DFT results

* Ti₃SiN₄ (space group Pm-3m), (1 1 1) face, outermost layer N (out of 4 N), subsurface Ti₃Si and, on the other side, outermost layer 3 N (out of 4 N), subsurface Ti₃Si: DFT (r2SCAN) mean surface stress (f_xx + f_yy)/2 (tension positive) 2.8 N/m
* SnTe (space group Pm-3m): r²SCAN+rVV10 (remark: metallic, and in good metals electrons carry most of the heat) B/G ratio 7.60, speed of sound (longitudinal) 2.74 km/s, transverse sound velocity 0.92 km/s, Debye velocity 1.04 km/s, θ_Debye 102 K, minimal lattice thermal conductivity (k_min) 0.27 W/m·K [measured: SnTe (Fm-3m): longitudinal speed of sound 3250 m/s (ultrasonic pulse echo), transverse speed of sound 1838 m/s, or 1.838 km/s, mean speed of sound 2.066 km/s (polycrystal, 295 K, ultrasonic pulse-echo), Debye temperature 139 K (high-temperature constant value)]
* SrCuInP₂ (space group C2/m): DFT (r2SCAN) B/G ratio 2.52, speed of sound (longitudinal) 3.93 km/s, transverse sound velocity 2.00 km/s, Debye velocity 2.25 km/s, θ_Debye 231 K, minimal lattice thermal conductivity (k_min) 0.53 W/m·K
* Sc₂(CO₃)₃ (scandium carbonate) (space group I2₁3): r²SCAN with spin–orbit coupling hole-band spin splitting 1 meV, conduction-electron spin splitting 1 meV
* Ca₃Mg₂Ag (space group P4/mmm): DFT (r2SCAN) volume 29 Å3/atom
* Rh4Si3Sb (space group Pm): DFT (r2SCAN) volume-normalized absorption cross section of a small nanosphere in water (400–700 nm) 9.2 μm²/μm³, volume-normalized absorption cross section of a small nanosphere in water (700–1350 nm) 4.2 μm²/μm³
* Sr₂ErCu₂GaO₇ (space group Ima2): DFT (r2SCAN) volume 13 Å3/atom
* Y₂ZnS₄ (space group Pnma), V_S, on the 8d position, fractional coordinates 0.17, 0.52, 0.25: DD-RSH-CAM (remark: further charges may be stable) transition level ε(+2/0) measured from the VBM 2.51 eV, transition level ε(+2/0) measured down from the CBM 1.46 eV
* UBN (space group Cmcm), (1 0 0) face, slab thickness = 7.1 Å: DFT (r2SCAN) nearest-neighbor distance averaged over all atoms 1.766 angstrom, distance between the top and bottom atomic planes of the slab 5.231 angstrom, shortest interatomic contact 1.501 angstrom
* Tl₃BiSn₂Te₆ (space group C2/m): r²SCAN+rVV10 maximum ρλ over the transport axes 35.1 ×10⁻¹⁶ Ω m²
* Pt5AuSi (space group P4/mmm): DFT (r2SCAN) N(E_F) 0.66 per eV per atom
* Mo₄ReSi₃ (space group I4/mcm): DFT (r2SCAN) ΔE_f -0.4 eV/atom
* La₅Co₂ (space group C2/c): DFT (r2SCAN) elastic tensor component C11 58.7 GPa, elastic tensor component C12 23.4 GPa, elastic tensor component C13 26.5 GPa, elastic tensor component C22 57.9 GPa, elastic tensor component C23 24.2 GPa, elastic tensor component C33 63.8 GPa
* Zr₄NiCuP₂ (space group Pm): DFT (r2SCAN) free-carrier plasma frequency 3.15 eV, rms band velocity at the Fermi level 3.13 ×10⁵ m/s, ρ_0λ product 16.8 ×10⁻¹⁶ Ω m², smallest intraband plasma frequency 2.00 eV, maximum Drude plasma frequency 4.42 eV, resistivity–mean free path product along the best axis 9.15 ×10⁻¹⁶ Ω m²
* MgPdAl₂ (space group Cmcm): DFT (r2SCAN) volume-normalized absorption cross section of a small nanosphere in water (400–700 nm) 18 μm²/μm³, volume-normalized absorption cross section of a small nanosphere in water (700–1350 nm) 3.7 μm²/μm³
* Pd₂Si/Ga₂AsSb (001) metal-semiconductor junction: DFT (r2SCAN) interfacial energy γ 0.73 J m⁻²
* Ti₄Ta₂O₁₃ (space group Ima2): r²SCANh volume 10 Å3/atom
* Ba₂ScZrO₆ (space group Fm-3m): hybrid DFT (HSE06) max. abs. magnetic moment per O atom (within atomic spheres) 0.19 μ_B
* Na₃NdBi (space group P4/nmm): DFT (r2SCAN) calculated density 3.56 g/cm^3, DOS(E_F) 0.431 per eV per atom
* La₃AsO₆ (space group Cmc2₁): hybrid DFT (HSE06) calculated smallest direct gap 4.45 eV, calculated E_g (with SOC) 4.41 eV
* HfOHI (space group R-3m): DFT (LDA) hole effective mass (harmonic mean over directions) 0.479 m_0
* VSi₂ (vanadium disilicide) (space group Fddd): DFT (r2SCAN) V 3d PDOS at E_F (states/eV/V atom) 1.02, Si 3p PDOS at E_F (states/eV/Si atom) 0.083
* P6₃/mmc NiAs (10-11)/R-3m TlErS₂ (0001): r²SCAN+rVV10 with HSE06 band edges (remark: this method failed a lab check: a barrier's change between two metals on one substrate; 4f levels left out) barrier height Φ_Bn 1.49 eV, barrier height Φ_Bp 0.32 eV
* Fe₃CuAl₄ (space group P4/mmm): DFT (r2SCAN) volume 12 Å3/atom